{"compound": "tausonite (strontium titanium oxide)", "method": "HSEsol", "remark": "without LO-TO splitting", "highest Γ-point phonon frequency [1/cm]": 554, "observed": "highest zone-centre phonon = 544 cm⁻¹ (cubic perovskite, single crystal, 300 K, infrared ellipsometry)"}